Computed values

crystal; symmetry; system; method; remark; result; lab value
Cu2Al3; P-3m1, No. 164; gallium replacing copper, 1 in 12; DFT (PBEsol); -; N(E) within ~0.4 eV of E_F 0.300 states/eV per atom; -
LiLaBi; P63/mmc, No. 194; -; r2SCAN+rVV10; -; mean atomic volume 26.9 Å³ per atom; -
α-Na2S2; P-62m; -; r2SCAN+rVV10; -; mean atomic volume 21.8 Å³ per atom; Na2S2 (R-3m): volume = 26.23 Å³/atom (diffraction)
MgCuAs; Pnma, No. 62; (410) surface; DFT (PBEsol); -; surface energy γ 0.69 J m-2; -
In2SnS; I-42d; -; PET-OMat-S (machine-learned potential); -; wavenumber of the lowest-lying optical phonon at the Brillouin zone centre (negative if imaginary) 33.27 cm-1; -
CsUO3F; P21/m; -; r2SCAN meta-GGA; -; "avg. Bader vol. (Cs) 34.4 Å3; avg. Bader vol. (U) 15.1 Å3; avg. Bader vol. (O) 15.9 Å3; avg. Bader vol. (F) 16.9 Å3"; -
CsBaNbO4; P21/m, No. 11; -; r2SCAN+rVV10 shifted to the HSE06 gap; -; "zero-frequency electronic refractive index 1.75; electronic dielectric constant 3.06; refractive index at 589 nm 1.77; Δn (long-wavelength limit) 0.061; double refraction for 589 nm light 0.065; Abbe coefficient 42"; -
Pr(OH)3; P63/m, No. 176; -; r2SCAN shifted to the HSE06 gap; -; "ordinary-ray index of refraction at a wavelength of 589 nm 1.75; c-axis refractive index at 589 nm 1.78"; -
Al2GeSe; I-42d; start: r²SCAN; GW (G₀W₀@r2SCAN); -; calculated bandgap energy 2.11 eV; -
Ca8Mg2Ag; C2/m, No. 12; -; r2SCAN meta-GGA; -; "hyperbolic bandwidth 0.00 eV; mean imaginary part of the interband dielectric function from 800 to 2500 nm 26"; -
EuTiO3; I4/mcm; -; HSE06 hybrid DFT; -; calculated bandgap energy 0.52 eV; -
SrCuGe; P-6m2, No. 187; -; r2SCAN meta-GGA; -; "strontium electric field gradient (V_zz) -4.12 ×10²¹ V/m²; asymmetry parameter η of the Sr EFG tensor 0.00; Sr quadrupolar coupling constant C_Q (absolute value) 30.4 MHz; maximum strontium nuclear quadrupole resonance (NQR) frequency 5.06 MHz; copper electric field gradient (V_zz) 4.02 ×10²¹ V/m²; asymmetry parameter η of the Cu EFG tensor 0.00"; -
Si5C2Ge3; R3m; -; DFT (PBEsol); -; mean atomic volume 16.4 Å³ per atom; -
KPd2Se3; R-3m, No. 166; -; r2SCAN+rVV10; -; "m_n* parallel to the (001) plane 0.28 m₀; electron effective mass along [001] 0.48 m₀"; -
Y5PtAg4; P4/mmm, No. 123; -; r2SCAN meta-GGA; -; "interband part of Im ε(ω) at a photon energy of 3 eV 5.1; interband part of Im ε(ω) at a photon energy of 5 eV 7.3"; -
AgPtAuO2; P2/m, No. 10; -; r2SCAN meta-GGA; the magnetic order is undecided; energy by which FM order is favored over the best competing order 1 meV per magnetic atom; -
Fr3RhO3; P21/m; -; r2SCAN+rVV10; -; "rhodium electric field gradient (V_zz) -41.2 ×10²¹ V/m²; asymmetry parameter η of the Rh EFG tensor 0.09"; -
GeSb4Se4; P-3m1; -; r2SCAN+rVV10; -; "solar absorptance of an opaque sample 43 %; daylight transmittance of a 10 nm film 10 %; hyperbolic bandwidth 0.00 eV; mean imaginary part of the interband dielectric function from 800 to 2500 nm 18"; -
Mg2HfRh4Sn; P4/mmm; -; r2SCAN meta-GGA; -; mean atomic volume 15.7 Å³ per atom; -
MgHgSn2P4; I-42m, No. 121; -; HSE06 hybrid DFT; -; calculated bandgap energy 0.96 eV; -
Y2AsO; Pmmn; -; r2SCAN meta-GGA; -; compression modulus 91 GPa; -
TiMnNi2Ir2Al2; P-4m2, No. 115; -; r2SCAN + SOC; -; μ_orb of Ir (spins ∥ [110]) 0.001 μ_B; -
ScRh2Sb; P4/mmm, No. 123; -; r2SCAN meta-GGA; -; resistivity × MFP, worst axis 15.1 ×10⁻¹⁶ Ω m²; -
Al0.41Si0.41Ta0.18O0.98N0.6 glass; -; -; HSE06 hybrid DFT; a learned potential made the glass; calculated gap with tail states 3.823 eV; -